PBEsol+SOC gives tetragonal dicobalt boride (I4/mcm) (FM) a density of states N(E) averaged over approximately E_F ± 0.4 eV of 1.075 states/eV per atom, a maximum local spin moment of 0.914 Bohr magnetons and a maximum magnitude of the site-projected orbital moment of 0.033 Bohr magnetons. In the lab, Co2B (tetragonal CuAl2-type, I4/mcm) shows an ordered moment of 0.8 μB (for Co).

r2SCAN predicts that substitutional bismuth on the silicon site in hexagonal Hf5Si3 (P63/mcm) (1 out of 12) has a density of states N(E) averaged over approximately E_F ± 0.4 eV of 0.481 states/eV per atom.

HSE06 gives substitutional lead on the tin site in tetragonal SnAg6Sb (P4/mmm) (1 out of 4) (remark: doubtful) a density of states N(E) averaged over approximately E_F ± 0.4 eV of 0.237 states/eV per atom.

r2SCAN gives substitutional bromine on the tellurium site (next to 2 Cu and 2 Zr) in monoclinic ZrCu2Te3 (C2/m) (1 out of 12) a density of states N(E) averaged over approximately E_F ± 0.4 eV of 0.245 states/eV per atom.

HSE06 gives trigonal FeSc5S6 (P-31m) (remark: not the ground state) a density of states N(E) averaged over approximately E_F ± 0.4 eV of 0.321 states/eV per atom, a spin polarization P close to the Fermi level of -11.24 % and a maximum local spin moment of 2.900 Bohr magnetons.

TPSS predicts that TaW4MoN6 (P3m1) has a density of states N(E) averaged over approximately E_F ± 0.4 eV of 0.675 states/eV per atom.

HSE06 predicts that cubic In2Y6N (Fm-3m) (remark: doubtful) has a density of states N(E) averaged over approximately E_F ± 0.4 eV of 0.650 states/eV per atom.

PBEsol predicts that tetragonal PdCo2Fe4Mn (I4/mmm) has a density of states N(E) averaged over approximately E_F ± 0.4 eV of 0.988 states/eV per atom, a spin polarization P close to the Fermi level of -27.60 % and a maximum local spin moment of 2.751 Bohr magnetons.

r²SCAN+rVV10 predicts that rhombohedral In8Se3 (R-3m) (cell parameters taken from Bi8Se3) has a density of states N(E) averaged over approximately E_F ± 0.4 eV of 0.429 states/eV per atom.

OFR2 gives VNi5In (P4/mmm) a density of states N(E) averaged over approximately E_F ± 0.4 eV of 0.719 states/eV per atom.

r2SCAN predicts that a neutral niobium monovacancy in rhombohedral NbTa6 (R-3) (35-atom supercell) has a density of states N(E) averaged over approximately E_F ± 0.4 eV of 1.239 states/eV per atom.

r²SCAN+rVV10 gives a neutral native selenium interstitial in trigonal Hf5S3Se5Te2 (P3m1) (45-atom supercell) a density of states N(E) averaged over approximately E_F ± 0.4 eV of 0.236 states/eV per atom.

LDA predicts that orthorhombic Si3C2Ge (C222) has a density of states N(E) averaged over approximately E_F ± 0.4 eV of 0.104 states/eV per atom.

PBEsol predicts that a neutral scandium monovacancy (site 2 of 3) in orthorhombic Sc5AsSe4 (Immm) (30-atom supercell) has a density of states N(E) averaged over approximately E_F ± 0.4 eV of 0.477 states/eV per atom.

HSE06 predicts that tetragonal Ga3Nb4Ta (I4/mcm) has a density of states N(E) averaged over approximately E_F ± 0.4 eV of 0.487 states/eV per atom.

TPSS gives rhombohedral AuPd (R-3m) (m/n superlattice, m = 4, n = 4) a density of states N(E) averaged over approximately E_F ± 0.4 eV of 0.822 states/eV per atom.